DFT results

Ba2Ta2TeO10 in Pbca, 300 K; r²SCAN; median free path (heat carriers) 34 nm; median speed (heat carriers) 2.3 km/s; median lifetime (heat carriers) 14 ps
SnVF2 in C2/m; r²SCAN+U+rVV10; states at Fermi level with spin-orbit coupling 0.17 per eV per atom
Cu2Se in P-3m1; GGA-PBEsol; volume 15.1 Å³/atom; vs measured: Cu2Se (F-43m): volume = 16.60 Å³/atom (diffraction)
Na5Ho4Si4O16F in I-4; r²SCAN; rms displacement along one axis at 0 K (Na) 0.069 Å; rms displacement along one axis at 0 K (Ho) 0.030 Å; rms displacement along one axis at 0 K (Si) 0.040 Å; rms displacement along one axis at 0 K (O) 0.057 Å; rms displacement along one axis at 0 K (F) 0.062 Å
C20H24Mo2N2O8 in P-1; r²SCAN+rVV10; mean Bader charge (N) -1.34 e; mean Bader charge (H) 0.06 e; mean Bader charge (Mo) 1.48 e; mean Bader charge (C) 0.41 e; mean Bader charge (O) -1.25 e
MgBr2 (0001) [P-3m1] on a BeTe (110) [F-43m] substrate; r²SCAN+rVV10; work of separation 0.164 J/m²; shortest distance across 3.84 Å; interface dipole -0.0275 eV
KLi2TiCl6 in P-1; r²SCAN+U+rVV10; site moments (Ti) 0.84 μB
BaNiO3 in P63mc, -3% [11-20] uniaxial strain; GGA-PBEsol; lowest optical phonon at the zone centre (negative if imaginary) 16.20 cm⁻¹
Nb7As4 in C2/m; r²SCAN; shear modulus 93.4 GPa; Young's modulus 241 GPa; Poisson ratio 0.29; density 8.41 g/cm³; hydrostatic bulk modulus 190 GPa; universal anisotropy index 0.20
Ba2Fe2OS2F2 in I4/mmm, 300 K; r²SCAN; lattice thermal conductivity (a) 3.9 W/(m K); lattice thermal conductivity (b) 3.9 W/(m K); lattice thermal conductivity (c) 2.0 W/(m K)
MgIn in I41/amd; r²SCAN; volume 23.0 Å³/atom; vs measured: MgIn (P4/mmm): volume = 23.03 Å³/atom (diffraction)
wolframite-type ScNbO4; PET-OMAD-S (machine-learned potential); elastic Debye temperature 523.5 K